DFT results

We ran r²SCAN+U+rVV10 on lithium manganese iodide (Li2MnI5) (Cm, No. 8) and found that its absolute local spin moment on Mn including SOC is 4.26 μB.
We ran HSE on NaVI3 (P63/mmc) (remark: not the ground state; without LO-TO splitting) and found that its highest-frequency Γ mode without LO–TO splitting is 234 cm⁻¹.
We ran r²SCAN+U+rVV10 on potassium thallium chromium chloride (K2TlCrCl8) (P2/m, No. 10) and found that its energy above the hull (EAH) is 78 meV/atom, its density ρ is 3.10 g/cm3 and its ΔHf (incl. SOC) is -1.452 eV per atom.
We ran r²SCAN on K3YB2O6 (Pnnm, No. 58) and found that its κph,a (300 K, r2SCAN BTE) is 0.81 W/(m·K), its b-axis κl at T = 300 K obtained by solving the BTE with the r²SCAN functional is 1.09 W/(m·K), its c-axis κ_lat at 300 K from first-principles Boltzmann transport (r²SCAN) is 1.19 W/(m·K), its thermal-conductivity-weighted median phonon mean free path at 300 K from r2SCAN BTE calculations is 1.3 nm, its direction-averaged phonon thermal conductivity of the isotopically pure crystal at 300 K from the Boltzmann transport equation with r2SCAN is 1.04 W/(m·K) and its relative weight of four-phonon processes in the scattering of heat-conducting phonons at 300 K (r2SCAN Boltzmann transport) is 35.5 %.
We ran r²SCAN on barium aluminum germanide (Ba5Al5Ge) (P-6m2, No. 187) and found that its free-carrier plasma frequency is 2.20 eV, its √⟨v_F²⟩ is 4.69 ×10⁵ m/s, its resistivity–mean free path product (ρλ) is 52.8 ×10⁻¹⁶ Ω m², its lowest plasma frequency ωp is 1.93 eV, its Drude plasma energy (maximum over directions) is 2.32 eV and its ρ × λ (best axis) is 49.0 ×10⁻¹⁶ Ω m².
We ran r²SCAN+U+rVV10 on potassium lithium vanadium chloride (KLi2VCl6) (R-3, No. 148) and found that its hole effective mass in the ab plane is 3.6 m₀.
We ran r²SCAN+rVV10 on rubidium palladium gold oxide (Rb5PdAuO2) (P4/mmm, No. 123) and found that its formation energy per atom is -0.75 eV per atom.
We ran r²SCAN on the Sc-Zr-Ti-Al compound ScZrTiAl (P4/nmm, No. 129) and found that its absorptive part of the interband relative permittivity at 0.5 eV is 83, its absorptive part of the interband relative permittivity at 0.75 eV is 65, its absorptive part of the interband relative permittivity at 1 eV is 40, its absorptive part of the interband relative permittivity at 1.25 eV is 32, its absorptive part of the interband relative permittivity at 1.5 eV is 26 and its absorptive part of the interband relative permittivity at 2 eV is 27.
We ran r²SCAN+rVV10 on amorphous Si33Se67 (remark: a learned potential made the glass; its conductivities tend to be high) and found that its Cahill-Pohl minimum thermal conductivity at 300 K is 0.25 W/(m·K), its glass-limit thermal conductivity from Cahill's formula for T ≫ ΘD is 0.26 W/(m·K), its longitudinal sound velocity is 2.24 km s⁻¹ and its shear-wave velocity VS is 1.19 km s⁻¹.
We ran r²SCAN on strontium nitride fluoride (R3m, No. 160) and found that its Bader partial charge averaged over Sr sites is 1.44 e, its Bader partial charge averaged over N sites is -1.97 e and its Bader partial charge averaged over F sites is -0.91 e.
We ran HSE on lanthanum platinum oxide (La4PtO8) (Cmmm, No. 65) (at 1.5 GPa) (remark: doubtful) and found that its orientationally averaged effective hole mass (harmonic average) is 4.745 m₀.
In the lab, PbFeO(BO3) (Pnma) shows a volume of 12.43 Å³/atom (diffraction). We ran LAK on PbFeO(BO3) (Pnma) and found that its V/N is 12.9 Å3/atom.
We ran r²SCAN+U on copper vanadium oxide (Cu2V3O6) (P-1, No. 2) and found that its magnetization M is 0.00 μ_B/atom.
When zinc nickel oxide (ZnNi4O5) (Immm, No. 71) is calculated with r²SCAN+U, the pressure coefficient of the highest-frequency mode is 3.1 cm-1/GPa, the mode gamma of the highest-energy phonon is 1.20, the minimum mode Grüneisen parameter γ_min (ω ≥ 50 cm-1) is 0.2 and the incompressibility is 209 GPa.
We ran r²SCAN on the Sc-Ni-Pt compound Sc6NiPt5 (Cmmm, No. 65) and found that its avg. Bader vol. (Sc) is 10.2 Å^3, its avg. Bader vol. (Ni) is 19.0 Å^3 and its avg. Bader vol. (Pt) is 25.8 Å^3.
When Pd5SbTe (P4/mmm, No. 123) is calculated with r²SCAN, the resistivity–mean free path product along the worst axis is 13.1 ×10⁻¹⁶ Ω m².
Measurements on CoFeCrO4 (spinel, Fd-3m) find a saturation moment per atom of 0.143 μB (4 K). We ran r²SCAN+U on cobalt iron chromium oxide (CoFeCrO4) (Imma, No. 74) and found that its magnetization M is 0.14 μ_B/atom.
When titanium monofluoride (P3m1, No. 156) is calculated with r²SCAN+U+rVV10, the reflectance at a wavelength of 450 nm is 34 %, the reflectance at a wavelength of 550 nm is 29 %, the reflectance at a wavelength of 633 nm is 41 % and the reflectance at a wavelength of 650 nm is 41 %.
When Cu3Al2(SeO3)6 (P21/c) is calculated with r²SCAN+U, the n(Cu 3d) per atom summed over filled states is 9.2, the occupied Cu 3d band centre relative to the VBM is -3.59 eV, the n(Al 3p) per atom summed over filled states is 0.8, the occupied Al 3p band centre relative to the VBM is -5.03 eV, the n(Se 4p) per atom summed over filled states is 2.1 and the occupied Se 4p band centre relative to the VBM is -5.13 eV.
We ran r²SCAN on Y4Ir3Ga (Pmm2) and found that its width of the energy range where the principal components of Re ε differ in sign is 0.00 eV and its avg. Im ε_inter for λ from 800 to 2500 nm is 44.
We ran r²SCAN+rVV10 on 4H-NbSe2 (P-6m2) and found that its resistivity–mean free path product along the worst axis is 202 ×10⁻¹⁶ Ω m² and its transport spin polarization Pt is 2 %.
We ran r²SCAN+rVV10 with HSE06 band edges on a Te vacancy in cesium telluride (Cs2Te3) (Cmc21, No. 36) (site 8b at 0.25 0.33 0.85, in the growth that favours it most) and found that its charge-state +2 formation energy (EF at the VB maximum) is -0.06 eV, its charge-state +1 formation energy (EF at the VB maximum) is 0.21 eV, its charge-state 0 formation energy (EF at the VB maximum) is 0.62 eV and its charge-state -2 formation energy (EF at the VB maximum) is 3.05 eV.
When a (100)-oriented surface of niobium tungsten boride (NbWB) (Cmcm, No. 63) (8.1 Å film) is calculated with r²SCAN, the mean NN distance is 2.226 Å, the height difference between the highest and lowest nuclei in the film is 6.404 Å and the closest atom–atom distance is 1.793 Å.
When francium yttrium selenide (FrYSe2) (R-3m, No. 166) (-0.8% uniaxial strain along [11-20]) is calculated with PET-MAD-S 1.6 (machine-learned potential), the V/N is 33.8 Å3/atom.